Q: What does r²SCAN+rVV10 give for a (10-11)-oriented surface of (Se6)(Te3Se3) (R3)?
A: The E_surf is 0.23 J m-2.

Task: estimate the HSE06 hybrid DFT result for Fr2NaGdBr6 (Fm-3m).
Answer: calculated electronic band gap 5.28 eV

Q: What does r2SCAN meta-GGA give for Ni8RhSe8 (Fm-3m)?
A: The saturation magnetisation μ_0M_s is 0.099 T and the spin polarization P at the Fermi energy is 43 %.

Q: What does r²SCAN+rVV10 give for Li8Cd4InSn2SbTe16 (Pm) (no spin)?
A: The D_calc is 4.92 g/cm3 and the cohesive energy per atom is 2.80 eV per atom.

Q: What does HSE06 hybrid DFT give for V3(P2O7)2 (P21/c)?
A: The max abs(m) in V atomic spheres is 2.15 μB.

Q: What does DFT (PBEsol) give for fct CoPt?
A: The mean linear thermal expansion coefficient at 300 K (full QHA, PBEsol) is 10.7 ppm/K and the PBEsol share of the thermal expansion from γ > 0 modes offset by γ < 0 modes at 300 K is 0.00 %.
When CoPt (phase not stated) is measured, the linear thermal expansion coefficient is 9.3 10⁻⁶/K (273 to 373 K).

Task: estimate the r²SCAN with HSE06 band edges result for O vacancy in rock-salt SrO (Fm-3m) (in the growth that favours it most) (remark: further charges may be stable).
Answer: formation energy at the VBM for charge state +2 -5.15 eV, formation energy at the VBM for charge state +1 -2.96 eV and formation energy at the VBM for charge state 0 0.98 eV

Task: estimate the r2SCAN meta-GGA result for KHg2InS4 (I222).
Answer: D_calc 5.08 g/cm3, formation energy with respect to competing phases 6 meV/atom and cohesive energy per atom 2.70 eV per atom

Task: estimate the r2SCAN meta-GGA result for Ba3CeHf2O9 (P-3m1).
Answer: nearest-neighbour bond length d(Hf–O) 2.07 Å, nearest-neighbour bond length d(Ce–O) 2.23 Å and nearest-neighbour bond length d(Ba–O) 3.00 Å

Task: estimate the r²SCAN+rVV10 result for K2CeScS4 (P2/m).
Answer: formation energy per atom -2.06 eV per atom

Q: What does DFT (PBEsol) give for NbPt (Pmma) (-1.6% uniaxial strain along [001])?
A: The N(E) within ~0.2 eV of EF is 0.816 states/eV per atom, the Fermi-surface average of vF is 4.244 10⁵ m/s, the E(ε) − E(0) is 4.424 meV/atom and the uniaxial stress (+ tensile, − compressive) is -5.720 GPa.

Task: estimate the r²SCAN+U shifted to the HSE06 gap result for CoPO4 (P21).
Answer: n(0) 1.76, high-frequency dielectric constant 3.10, n(589 nm) 1.87, optical anisotropy Δn in the long-wavelength limit 0.060, birefringence at 589 nm 0.091 and reciprocal dispersive power 7.0

Task: estimate the r²SCAN+rVV10 shifted to the HSE06 gap result for vacancy-ordered double perovskite Cs2SnCl6 (Fm-3m).
Answer: n(0) 1.75, high-frequency dielectric constant 3.05, n(589 nm) 1.77, reciprocal dispersive power 37, energy at which direct absorption first reaches 1 per micrometre 4.31 eV and calculated offset of the absorption onset above the band gap 0.36 eV
As measured, it has a refractive index of 1.672 (powder, at 589 nm, grain immersion in white light).

Task: estimate the r²SCAN and PBEsol+U result for In3CrS6 (R3).
Answer: highest thickness-shear piezoelectric coupling K² 0.4 %, highest transverse thin-film piezoelectric coefficient e31,f 0.25 C/m2 and max. energy harvesting FoM 0.39 GPa

Task: estimate the r2SCAN meta-GGA result for TaRu2Rh (P4/mmm).
Answer: total DOS at the Fermi energy calculated with SOC 0.93 per eV per atom and spin-orbit-corrected cohesive energy E_coh 6.60 eV per atom

Q: What does HSE06 hybrid DFT give for Ta5Se8 (C2/m)?
A: The calculated electronic band gap is 0.00 eV.

Q: What does r2SCAN meta-GGA give for FePd5 (P-62m)?
A: The mean on-site interatomic force constant (IFC) for Fe is 70 N/m and the mean on-site interatomic force constant (IFC) for Pd is 147 N/m.

Task: estimate the r2SCAN meta-GGA result for La2MgZn3Al4 (P-4m2).
Answer: formation energy per atom -0.42 eV per atom

Task: estimate the r2SCAN meta-GGA result for VMnFe2 (F-43m).
Answer: μ_V -1.83 μB and μ_Mn 2.79 μB

Task: estimate the r2SCAN meta-GGA result for hexagonal YPdAl.
Answer: dip position in the reflection spectrum 460 nm and reflectivity at the bottom of the spectral dip 44 %

Q: What does DFT (PBEsol) give for CaAu4Bi4 (I4/m)?
A: The formation energy per atom is -0.24 eV per atom.

Q: What does HSE06 hybrid DFT give for NaGd(SO4)2·H2O (P3221)?
A: The calculated electronic band gap is 7.75 eV.

Task: estimate the r2SCAN meta-GGA result for YAuSi (Immm).
Answer: total DOS at the Fermi energy calculated with SOC 0.39 per eV per atom

Task: estimate the r²SCAN+rVV10 result for NpH3CPO5 (P-1).
Answer: degree of elongation of the equilibrium particle shape 1.14, Wulff shape flatness 6.35, area fraction of the dominant facet family in the Wulff shape 73 % and formation energy E_f of 5 nm NPs -1.787 eV per atom

Q: What does r2SCAN meta-GGA give for Mg2CdS3 (Fdd2) (at 300 K)?
A: The lattice thermal conductivity along the a axis is 6.0 W/mK, the lattice thermal conductivity κl in the b direction is 6.5 W/mK and the phonon thermal conductivity parallel to c is 7.1 W/mK.

Q: What does r2SCAN meta-GGA give for MgAgAu2Zn2 (P-3m1)?
A: The shear modulus of elasticity is 35.9 GPa, the Young modulus is 96.5 GPa, the Poisson's ratio (μ) is 0.34, the D_calc is 11.1 g/cm3, the bulk modulus is 101 GPa and the universal anisotropy index A^U is 0.30.

Task: estimate the SevenNet-0 (machine-learned potential) result for MoNi2Cu (110) (P4/mmm) (7.3 Å film).
Answer: E_surf 2.25 J m-2

Q: What does r²SCAN with HSE06 band edges give for O vacancy in P2Te2O9 (Cc) (site 4a at 0.07 0.09 0.17)?
A: The no. of unpaired electrons for defect charge +2 is 0.00, the no. of unpaired electrons for defect charge 0 is 0.00, the no. of unpaired electrons for defect charge -1 is 1 and the no. of unpaired electrons for defect charge -2 is 0.00.

Q: What does r²SCAN+D3(BJ) give for LiBSe2 (I-42d) (at 3 GPa)?
A: The mean atomic volume is 16.7 Å3/atom.

Q: What does r2SCAN meta-GGA give for La3Zn2In (P4/mmm)?
A: The unscreened plasma frequency is 3.54 eV, the rms Fermi velocity ⟨v_F²⟩^(1/2) is 3.97 ×10⁵ m/s, the figure of merit ρ0λ is 19.1 ×10⁻¹⁶ Ω m², the plasma frequency along the direction where it is lowest is 3.41 eV, the Drude plasma energy (maximum over directions) is 3.79 eV and the ρλ along the most favorable axis is 18.4 ×10⁻¹⁶ Ω m².

Task: estimate the r2SCAN meta-GGA result for LaMgPd2 (Pmmn).
Answer: average Bader volume of La 23.1 Å3, average Bader volume of Mg 7.4 Å3 and average Bader volume of Pd 28.5 Å3

Q: What does HSE06 hybrid DFT give for Re2SSeTe2 (R3m) (remark: doubtful: it includes the strain energy of another functional's geometry)?
A: The formation energy per atom is -0.02 eV per atom.